Hg2SO3F4 [P21/c], (100) surface by r²SCAN+rVV10 -> surface semi-local DFT electron affinity (EA) 6.48 eV, surface semilocal ionization energy 8.36 eV
beta-SnSe(010) by r²SCAN+rVV10 (remark: the crystal distorts in a learned potential) -> surface semi-local DFT electron affinity (EA) 4.00 eV, surface semilocal ionization energy 4.33 eV [expt.: SnSe (orthorhombic (GeS-type, Pnma)): surface electron affinity 4.03 eV ((100) face, photoemission plus optical absorption), surface ionisation energy 4.92 eV ((100) face, XPS secondary cut-off)]
In4CuSbF20(001) [P-1] by r²SCAN+rVV10 -> surface semi-local DFT electron affinity (EA) 9.52 eV, surface semilocal ionization energy 11.11 eV
GaScO3(100) [C2/m] by DFT-r2SCAN -> surface semi-local DFT electron affinity (EA) 2.47 eV, surface semilocal ionization energy 6.65 eV
wurtzite MgTe(10-10) by r²SCAN+rVV10 -> surface semi-local DFT electron affinity (EA) 3.05 eV, surface semilocal ionization energy 6.20 eV
rock-salt SrO(100) [Fm-3m] by r²SCAN+rVV10 -> surface semi-local DFT electron affinity (EA) 0.25 eV, surface semilocal ionization energy 3.99 eV [expt.: SrO (Fm-3m): surface electron affinity 1 eV]
ordered Mg0.25Cd0.75Se(110) [P-43m] by r²SCAN+rVV10 -> surface semi-local DFT electron affinity (EA) 4.63 eV, surface semilocal ionization energy 6.19 eV